Experimental results

| formula | cell volume V, experimental |
|---|---|
| FeF2 (P42/mnm, 6 atoms per cell, diffraction) | 72.99 Å³, or 12.17 Å³ per atom |
| Cs2SeCl6 (Fm-3m, 36 atoms per cell) | 1080 Å³, or 30.00 Å³ per atom |
| FeO (rock-salt, cubic, Fm-3m, 8 atoms per cell, 300 K, stoichiometric FeO) | 80.79 Å³, or 10.10 Å³ per atom |
| Ta2Sn2O7 (Fd-3m, Z = 8, diffraction) | 1151 Å³, or 13.08 Å³ per atom |
| NH4H2AsO4 (tetragonal KDP type, I-42d, Z = 4, 298 K) | 458.1 Å³, or 9.54 Å³ per atom |
| BaFI (PbFCl type, P4/nmm, Z = 2, single crystal, X-ray diffraction) | 172.5 Å³, or 28.74 Å³ per atom |
| NaMnCl3 (ilmenite type, R-3, hexagonal axes, 30 atoms per cell, single crystal, single-crystal X-ray diffraction) | 700.8 Å³, or 23.36 Å³ per atom |
| CoH4C6N2Cl2 (Pnma, Z = 4, 298 K, diffraction) | 818.9 Å³, or 13.65 Å³ per atom |